Calculated properties

[r2SCAN+rVV10] K3Tl3SnBr8 [R-3m]: mean atomic volume = 37.5 A^3/atom
[r2SCAN+rVV10] rhombohedral MoS2(0001) on cubic KMgF3(100): work of separation W_sep = 0.362 J/m2, shortest nearest-neighbour distance across the interface = 2.90 Å, dipole-induced potential shift at the interface = -0.312 eV
[DFT (PBEsol)] NaCl-type InP: mean atomic volume = 20.3 A^3/atom; vs experiment: InP (F-43m): volume 25.03 Å³/atom (diffraction)
[r2SCAN+rVV10 with HSE06 band edges] orthorhombic IrSi(011)/orthorhombic MgB7(011) stack (remark: this method failed a lab check: a barrier's change between two metals on one substrate): Schottky barrier height for electrons = 1.22 eV, Schottky barrier height for holes = 0.935 eV
[DFT (PBEsol)] GdVO3 [Pm-3m], on the lattice of PrVO3: average nearest-neighbor distance = 2.060 Å, mean Gd-site bond distance (CN = 12) = 2.690 Å
[DFT (PBEsol)] TiTaNbRh [F-43m], Mo_Ta defect, 1 in 8: electronic DOS in a window of about ±0.4 eV centered on the Fermi energy = 0.798 states/eV per atom
[r2SCAN meta-GGA] Cu5Zn2Al [I4/mmm]: closest Cu–Al contact distance = 2.55 Å, closest Cu–Cu contact distance = 2.55 Å, closest Cu–Zn contact distance = 2.56 Å
[PBEsol+SOC] Fe2RhAu [I4/mmm], (100) surface, 5.7 Å film: net magnetic moment μ = 1.74 Bohr magnetons per atom